Simulation summary

We ran DD-r2SCANH on BiInTl₂Br₆ in R3 and found that its calculated widest gap near the Fermi level is 2.384 eV and its calculated gap between filled and empty levels is 2.384 eV.

We ran HSE on a Ge atom occupying a Si lattice site (6-fold site) in Al₂Fe₃Si₃ in P1̄ (1 in 12) and found that its calculated widest gap near the Fermi level is 1.049 eV and its calculated gap between filled and empty levels is 1.049 eV. In the lab, undoped Al2Fe3Si3 (P-1) shows a band gap of 0.18 eV (polycrystal, Arrhenius plot of resistivity).